DFT results

Q: What does DFT (PBEsol) give for TaIrCo2 (P4/mmm)?
A: The elastic constant C13 is 202.1 GPa, the elastic constant C33 is 445.6 GPa, the elastic constant C44 is 207.8 GPa, the Drude plasma energy (mean over directions) is 4.532 eV, the Drude plasma energy (in the basal plane) is 4.310 eV and the Drude plasma energy (along c) is 4.946 eV.

Task: estimate the DFT (PBEsol) result for fcc platinum.
Answer: volume 15.0 Å³/atom
When Pt (Fm-3m) is measured, the volume is 15.09 Å³/atom (diffraction).

Task: estimate the r2SCAN meta-GGA result for AlNbMoO$_{7}$ (R3).
Answer: density 2.83 g/cm³, energy above competing phases 34 meV/atom and cohesive energy 6.21 eV/atom

Task: estimate the HSE06 hybrid DFT result for TiTc$_{2}$O$_{6}$ (P$\bar{3}$1m).
Answer: net magnetic moment 0.00 μB/atom

Q: What does DFT (PBEsol) give for double perovskite barium indium niobate?
A: The static dielectric constant is 33.7.
In experiments on Ba(In0.5Nb0.5)O3 (alloy), the static permittivity is 39 (ceramic, microwave frequency).

Task: estimate the r2SCAN meta-GGA result for NiPd$_{2}$Be$_{2}$ (I4/mmm).
Answer: net magnetic moment 0.00 μB/atom

Task: estimate the DFT (PBEsol) result for NpPd$_{2}$Ge$_{2}$ (P4/nmm).
Answer: largest atomic moment 3.66 μB, magnetisation 0.00 T, size of the spin polarisation at Fermi level 0.0 % and lead of parallel spins over the best other order -42 meV per magnetic atom

Task: estimate the r2SCAN with spin-orbit coupling result for Cs2TeO3 (P-3).
Answer: band gap with spin-orbit coupling in r2SCAN 3.92 eV